Calculated properties

formula & space group & case & functional & remark & result & lab value \\
\hline
BeAl2S4 & I-4 & - & DFT (r2SCAN) & - & first-neighbor distance r(Be–S) 2.14 Å; first-neighbor distance r(Al–S) 2.26 Å & - \\
ZrCuCsS3 & Cmcm & - & DFT (r2SCAN) & - & cell parameter a 3.792 Å; b-axis length 15.552 Å; unit cell dimension c 9.861 Å & a = 3.781 Å (single crystal, 293 K, single-crystal X-ray diffraction, on the paper's own axes) \\
CH3O4PZn & R-3 & - & r²SCAN+rVV10 & - & first-neighbor distance r(H–O) 0.99 Å; first-neighbor distance r(H–C) 1.09 Å; first-neighbor distance r(P–O) 1.51 Å; first-neighbor distance r(Zn–O) 2.00 Å & - \\
Zr2Ta2Pt & I4/mmm & - & DFT-PBEsol & - & C33 231.2 GPa; C44 68.32 GPa; Drude plasma energy ħω_p averaged over directions 4.937 eV; Drude ħω_p (ab-plane component) 5.222 eV; Drude ħω_p (c-axis component) 4.313 eV; ⟨ρλ⟩ (orientational average) 9.172 10⁻¹⁶ Ω m² & - \\
CuCoZrHf & Amm2 & - & DFT (r2SCAN) & - & first-neighbor distance r(Co–Cu) 2.64 Å; first-neighbor distance r(Hf–Co) 2.69 Å; first-neighbor distance r(Zr–Cu) 2.71 Å & - \\
RbAg2TeBr8 & P-1 & - & r²SCAN+rVV10 & - & electron effective mass along the b axis 1.3 m_e; electron effective mass along an axis tilted 11 degrees from [10−1] 9.1 m_e & - \\
HgIn4As4Se & R3m & Dy on Hg's site, in the growth that favours it most & r²SCAN+rVV10 with HSE06 band edges & - & charge-state +1 formation energy (E_F at the VB maximum) 0.78 eV; charge-state 0 formation energy (E_F at the VB maximum) 1.08 eV & - \\
wurtz-stannite CdAg2SiS4 & - & Li_{Cd}, in the growth limit that most favours this defect & r²SCAN with HSE06 band edges & further charges may be stable & formation energy with the Fermi level at midgap -0.25 eV & - \\
Y4PtZn2Al & R-3m & - & AM05 & - & density of electronic states g(E) within roughly 0.4 eV on either side of the Fermi level 0.605 states/eV per atom & - \\
FeC4O4 & Ibam & - & HSE06+BSE & - & lowest optically allowed excitonic transition energy 1.853 eV & - \\
CuPdRhZr & Pmmm & - & DFT (r2SCAN) & - & atomic volume 15.1 Å³/atom & - \\
Co2Ra3H12 & P-3m1 & - & DFT (r2SCAN) & - & enthalpy of formation -0.44 eV atom⁻¹ & - \\
CdK2SeS & P21/m & - & r²SCAN+rVV10 & - & energy above the hull (EAH) 48 meV per atom; atomisation energy per atom 2.92 eV atom⁻¹; ρ_calc 3.33 g/cm³ & - \\
KMnCl3 & Pnma & - & r²SCAN+U & - & elastic stiffness C44 14.2 GPa; elastic stiffness C55 11.5 GPa; elastic stiffness C66 19.0 GPa & - \\
ReNCl4 (rhenium nitride tetrachloride) & I4 & hole carriers & HSE06 + SOC & - & Seebeck coefficient at 900 K and a carrier concentration of 1e+18 cm⁻³ 862 uV/K; Seebeck coefficient at 900 K and a carrier concentration of 1e+19 cm⁻³ 664 uV/K; Seebeck coefficient at 900 K and a carrier concentration of 1e+20 cm⁻³ 466 uV/K; Seebeck coefficient at 900 K and a carrier concentration of 1e+21 cm⁻³ 269 uV/K & - \\
ZrTe2 (0001) [P-3m1] on Ca3BiN (110) [Pm-3m] & - & - & r²SCAN+rVV10 & - & shortest interatomic distance across the interface 3.07 Å & - \\
SnAu6La2 & P-3m1 & - & DFT (r2SCAN) & - & ρλ along the worst axis 29.1 ×10⁻¹⁶ Ω m² & - \\
MnRbAs & P4/nmm & neutral As_{Mn}, relative to the pure elements, supercell of 24 atoms & DFT (r2SCAN) & doubtful: it includes the strain energy of another functional's geometry & formation enthalpy 2.05 eV & - \\
SrTa2O6 (strontium metatantalate) & Pnma & - & hybrid DFT (HSE06) & - & enthalpy of formation -3.13 eV atom⁻¹ & - \\
C4H9NO & P21/c & - & r²SCAN+rVV10 & - & shear modulus 6.8 GPa; Young's modulus of elasticity 17.2 GPa; Poisson ratio (ν) 0.27; ρ_calc 1.22 g/cm³; bulk modulus 11.4 GPa; elastic anisotropy index Aᵁ 2.5 & - \\
Nb5Mn4P4 & I4/m & (110) surface, ending in half a plane of Nb over Nb and P & DFT (r2SCAN) & - & outward displacement of the outermost Nb atoms relative to the slab centre -0.10 Å & - \\
Y2SrS3 & P-3m1 & - & hybrid DFT (HSE06) & - & calculated band gap 0.00 eV & - \\
IrAgF6 & C2/m & - & DFT (r2SCAN) & - & main component V_zz of the EFG tensor at Ag 5.67 ×10²¹ V/m² & - \\
RbK2PaI8 & P2/m & - & r²SCAN+rVV10 & - & energy above the hull (EAH) 66 meV per atom; atomisation energy per atom 3.07 eV atom⁻¹; ρ_calc 4.18 g/cm³; ΔE_f with SOC -1.309 eV atom⁻¹ & - \\